{"compound": "Pt5NiGe3", "space_group": "Amm2", "method": "PBEsol+DMFT", "linear specific heat coefficient γ [mJ/(mol K²)]": 5.553}
{"compound": "ThCr2Si2-type BaRu2As2", "method": "PBEsol+DMFT", "linear specific heat coefficient γ [mJ/(mol K²)]": 4.635, "experimental value": "Sommerfeld coefficient 4.9 mJ/(mol K²) (below 8 K, from the heat capacity, on a polycrystal)"}
{"compound": "monoclinic TiZn2Al5", "space_group": "#12", "system": "+1% biaxial strain in the (010) plane", "method": "PBEsol+DMFT", "linear specific heat coefficient γ [mJ/(mol K²)]": 6.392}
{"compound": "hexagonal Sr2NiCuP2", "space_group": "#187", "system": "(11-20) face, 5.9 Å film", "method": "PBEsol+DMFT", "linear specific heat coefficient γ [mJ/(mol K²)]": 12.288}
{"compound": "PdPbSe", "space_group": "Pca21", "method": "PBEsol+DMFT", "linear specific heat coefficient γ [mJ/(mol K²)]": 1.662}
{"compound": "TiCr2SiC4", "space_group": "P3m1", "method": "PBEsol+DMFT", "linear specific heat coefficient γ [mJ/(mol K²)]": 7.880}
{"compound": "tetragonal SrNiGaGe2", "space_group": "#107", "system": "on the lattice of SrNiSnGe2", "method": "PBEsol+DMFT", "linear specific heat coefficient γ [mJ/(mol K²)]": 4.045}
{"compound": "cubic Pd7Li", "space_group": "#225", "method": "PBEsol+DMFT", "linear specific heat coefficient γ [mJ/(mol K²)]": 36.240}
{"compound": "tetragonal Ta4WRu", "space_group": "#123", "method": "PBEsol+DMFT", "linear specific heat coefficient γ [mJ/(mol K²)]": 7.794}
{"compound": "Co3Ni2", "space_group": "R-3m", "method": "PBEsol+DMFT", "linear specific heat coefficient γ [mJ/(mol K²)]": 61.05}
{"compound": "orthorhombic FeCo3", "space_group": "#59", "system": "at 5 GPa", "method": "PBEsol+DMFT", "linear specific heat coefficient γ [mJ/(mol K²)]": 43.72}
{"compound": "tetragonal BaIrNiAs2", "space_group": "#119", "method": "PBEsol+DMFT", "linear specific heat coefficient γ [mJ/(mol K²)]": 9.700}
{"compound": "trigonal Zr2VC3", "space_group": "#164", "system": "on the lattice of Ta2VC3", "method": "PBEsol+DMFT", "linear specific heat coefficient γ [mJ/(mol K²)]": 6.780}
{"compound": "hexagonal NiSe", "method": "PBEsol+DMFT", "linear specific heat coefficient γ [mJ/(mol K²)]": 4.086}
{"compound": "tetragonal Fe2PtB2", "space_group": "#127", "method": "PBEsol+DMFT", "linear specific heat coefficient γ [mJ/(mol K²)]": 60.80}
{"compound": "rhombohedral Ca2Rh3Sb", "space_group": "#166", "method": "PBEsol+DMFT", "linear specific heat coefficient γ [mJ/(mol K²)]": 8.874}